Simulation summary

monoclinic NiZn₂Al (No. 6) | r2SCAN | volume 13.2 Å³ per atom
orthorhombic BeCdSeTe (No. 25), uniaxially strained by +1% along [001] | r2SCAN | volume 25.5 Å³ per atom
tetragonal ZrTiBi (No. 129) | r2SCAN | volume 21.8 Å³ per atom
rhombohedral Y₂VCu₃ (No. 166) | HSE12s | volume 19.0 Å³ per atom
orthorhombic SrRhC₂ (No. 38) | r2SCAN | volume 15.6 Å³ per atom
orthorhombic SrAg₂InGa (No. 44) | r2SCAN | volume 23.6 Å³ per atom
SnGe2Sb (I41/a) | r2SCAN+rVV10 | volume 28.0 Å³ per atom
tetragonal Cs₂AgNiCl₆ (No. 139) | r2SCAN+U+rVV10 | volume 25.6 Å³ per atom
hexagonal LaPdCd (No. 189) | PBEsol | volume 23.0 Å³ per atom
alpha-Sn (Fd-3m), at 2 GPa | PBEsol | volume 33.3 Å³ per atom [expt.: Sn (Fd-3m) at ambient pressure: volume = 34.19 Å³/atom (diffraction)]
TiSi2C3 (P3m1), -3% uniaxial strain along [0001] | r2SCAN | volume 11.0 Å³ per atom
GaSi2P (I-42d) | r2SCAN | volume 20.0 Å³ per atom
In2TlAl2Sb5 (Imm2) | LDA | volume 32.0 Å³ per atom
orthorhombic CuPtO₂ (No. 53) | r2SCAN | volume 11.8 Å³ per atom
tetragonal Cu₂BeO₂ (No. 139) | r2SCAN+U | volume 12.9 Å³ per atom
monoclinic Th₂CBr₃ (No. 12) | r2SCAN+rVV10 | volume 28.3 Å³ per atom